Simulation summary

Calculations on BaW2O6 in C2/m with r²SCAN+U yield a wavenumber shift per unit pressure of the highest-lying mode of 3.0 cm-1/GPa, a −d ln ω_max/d ln V of 0.32, a minimum mode Grüneisen parameter for frequencies at or above 50 cm-1 of -0.7 and a B of 82 GPa.

With r²SCAN+U, we obtain for monoclinic Y2MnCrO6 in #14 a wavenumber shift per unit pressure of the highest-lying mode of 5.7 cm-1/GPa, a −d ln ω_max/d ln V of 1.66, a minimum mode Grüneisen parameter for frequencies at or above 50 cm-1 of 0.76 and a B of 195 GPa.

With r²SCAN+U, we obtain for orthorhombic CaTi2O4 in #63 a wavenumber shift per unit pressure of the highest-lying mode of 4.8 cm-1/GPa, a −d ln ω_max/d ln V of 1.18, a minimum mode Grüneisen parameter for frequencies at or above 50 cm-1 of 0.74 and a B of 176 GPa.

With DFT-r2SCAN, we obtain for Zn4In2O7 in P63/mmc a wavenumber shift per unit pressure of the highest-lying mode of 7.0 cm-1/GPa, a −d ln ω_max/d ln V of 1.43, a minimum mode Grüneisen parameter for frequencies at or above 50 cm-1 of -0.9 and a B of 150 GPa.

Calculations on monoclinic SVPO (Ag2VO2(PO4)) in #12 with DFT-r2SCAN yield a wavenumber shift per unit pressure of the highest-lying mode of 4.8 cm-1/GPa, a −d ln ω_max/d ln V of 0.32, a minimum mode Grüneisen parameter for frequencies at or above 50 cm-1 of 0.07 and a B of 69 GPa.

Calculations on cubic Gd3Sb5O12 in #217 with DFT-r2SCAN yield a wavenumber shift per unit pressure of the highest-lying mode of 4.2 cm-1/GPa, a −d ln ω_max/d ln V of 0.42, a minimum mode Grüneisen parameter for frequencies at or above 50 cm-1 of 0.15 and a B of 68 GPa.

As measured, InSe (R3m) has a bulk modulus of 34.6 GPa (the Reuss average, a lower bound, from the elastic constants). Calculations on β-indium(II) selenide with r²SCAN+rVV10 yield a wavenumber shift per unit pressure of the highest-lying mode of 4.8 cm-1/GPa, a −d ln ω_max/d ln V of 0.54, a minimum mode Grüneisen parameter for frequencies at or above 50 cm-1 of 0.37 and a B of 26 GPa.